Calculated properties

Task: estimate the r²SCAN result for monoclinic ordered CuBSe0.5S1.5 (space group C2).
Answer: low-frequency dielectric constant 9.3

Q: What does r²SCAN with HSE06 band edges give for a Rh contact on AlGaAs2 (110) (remark: this method failed a lab check: a barrier's change between two contacts on one III–V crystal; this method failed a lab check: a barrier's change between two nitrides or other such compounds on Si or Ge)?
A: The electron Schottky barrier is 0.931 eV and the hole Schottky barrier is 0.808 eV.

Task: estimate the r²SCAN with HSE06's shift result for amorphous TiO2-Ta2O5 (molar ratio 94.7:5.3) (remark: a learned potential made the glass).
Answer: calculated optical gap E_opt from Tauc extrapolation 4.085 eV and refractive index at 633 nm 2.387

Experimentally, unstrained Sb (rhombohedral beta-antimony, R-3m) has a highest zone-centre phonon of 150.1 cm⁻¹ (Raman microscopy).
Q: What does r²SCAN give for rhombohedral Sb (space group R-3m) (+3% biaxial strain in the (10-10) plane) (remark: without LO-TO splitting)?
A: The ω_max(Γ) is 161 cm^-1.

Q: What does r²SCAN give for cubic CNi2V4 (space group Fd-3m)?
A: The electric field gradient V_zz at Ni is -3.36 ×10²¹ V/m², the quadrupole asymmetry parameter for nickel is 0.38, the magnitude of e²qQ/h at the Ni site is 13.2 MHz, the max. NQR freq. (Ni) is 6.74 MHz, the electric field gradient V_zz at C is -0.09 ×10²¹ V/m² and the quadrupole asymmetry parameter for carbon is 0.00.

Q: What does r²SCAN+rVV10 give for trigonal S4Se2TaV2 (space group P3m1)?
A: The formation enthalpy is -0.96 eV/atom.

Task: estimate the HSE06 result for rhombohedral AgScTe2 (space group R3m).
Answer: formation enthalpy -0.98 eV/atom

Task: estimate the r²SCAN result for cubic GaMg3Pd2 (space group Fd-3m).
Answer: formation enthalpy -0.60 eV/atom

Q: What does r²SCAN+U give for rhombohedral BaFeO5Ta (space group R-3m)?
A: The crystallographic density D_x is 7.49 g cm⁻³.

Q: What does r²SCAN give for tetragonal CeCoP (space group I41md)?
A: The formation enthalpy is -1.07 eV/atom.

Q: What does r²SCAN give for tetragonal BaCu4Se4 (space group I4/m)?
A: The Im ε_inter at ħω = 0.5 eV is 33, the Im ε_inter at ħω = 0.75 eV is 11, the Im ε_inter at ħω = 1 eV is 2.4, the Im ε_inter at ħω = 1.25 eV is 1.4, the Im ε_inter at ħω = 1.5 eV is 0.86 and the Im ε_inter at ħω = 2 eV is 1.1.

Q: What does r²SCAN give for monoclinic Ag6AuBa2Zn (space group C2/m)?
A: The electric field gradient V_zz at Ba is 3.58 ×10²¹ V/m², the quadrupole asymmetry parameter for barium is 0.93, the magnitude of e²qQ/h at the Ba site is 20.4 MHz, the max. NQR freq. (Ba) is 11.6 MHz, the electric field gradient V_zz at Zn is -5.59 ×10²¹ V/m² and the quadrupole asymmetry parameter for zinc is 0.13.

Task: estimate the Boltzmann equation in r²SCAN+rVV10 result for cubic OsRuSnZr (space group F-43m) (temperature: 300).
Answer: average lattice thermal conductivity at room temperature (r2SCAN+rVV10) 19.4 W/(m K), 300 K lattice thermal conductivity (LTC) in the lowest-κ direction from r2SCAN Boltzmann transport calculations 19.42 W/(m K), lattice thermal conductivity anisotropy ratio κ_max/κ_min at room temperature (BTE, r2SCAN) 1.00, ⟨Γ/ω⟩ (phonon BTE, r2SCAN, 300 K) 0.27 % and off-diagonal share of the lattice thermal conductivity at room temperature from r2SCAN Boltzmann transport 0.57 %

Task: estimate the r²SCAN result for monoclinic Er3S6Sm (space group P21/m).
Answer: rms atomic displacement of samarium per Cartesian direction at 0 K 0.035 angstrom, rms atomic displacement of erbium per Cartesian direction at 0 K 0.034 angstrom and rms atomic displacement of sulfur per Cartesian direction at 0 K 0.050 angstrom

Q: What does PBEsol+DMFT give for trigonal Fe2O6Sr (space group P-31m) (remark: not the ground state)?
A: The long-time d-shell moment in the paramagnet (maximum over sites) is 2.802 Bohr magnetons and the largest instantaneous d-electron local moment is 3.074 Bohr magnetons.

Q: What does r²SCAN give for rhombohedral CsF6GaNa2 (space group R3)?
A: The energy offset between the first and second valence bands is 0.00 eV.